DFT results

Al₂WO₆ in Pbcn; r²SCAN+U; volume 9.5 Å³ per atom
Y₂Cu₂Sn in P2/m; HSE06 hybrid DFT; volume 21.5 Å³ per atom
CrPt6Au in P4/mmm, no spin; DFT (PBEsol); volume 14.8 Å³ per atom
TiFe₄Sn in F4̄3m; r2SCAN meta-GGA; volume 13.8 Å³ per atom
LaCo₂Al in R3̄m; r2SCAN meta-GGA; volume 19.9 Å³ per atom
Ge₃N₄ in I4̄3d; r2SCAN meta-GGA; volume 11.3 Å³ per atom
Nb2Sn3Te10 in P-3m1; r²SCAN+rVV10; volume 30.5 Å³ per atom
Co₂PdP in Cmcm; r2SCAN meta-GGA; volume 11.9 Å³ per atom
Sr₃Co₂RuO₉ in P1; r²SCAN+U; volume 11.9 Å³ per atom
C₁₀F₈ in P2₁/c; rVV10; volume 12.0 Å³ per atom [observed: volume 11.76 Å³/atom (100 K, diffraction)]
Zn₂C₃ in C2/m; vdW-DF2 (remark: doubtful: this method may have relaxed the cell to another structure than the given one); volume 12.8 Å³ per atom
Fe5Co3Ni2 in C2/m; EAM (force field); volume 11.4 Å³ per atom
LaNi2Cu in R-3m; r2SCAN meta-GGA; volume 15.5 Å³ per atom
In2MoO5 in P21/c; HSE06 hybrid DFT; volume 11.9 Å³ per atom
ZrTiSe₂S₂ in P2/m, 2 + 2 superlattice; r²SCAN+D3(BJ); volume 22.3 Å³ per atom
Zr₂MoGa in P4/mmm; r2SCAN meta-GGA; volume 18.8 Å³ per atom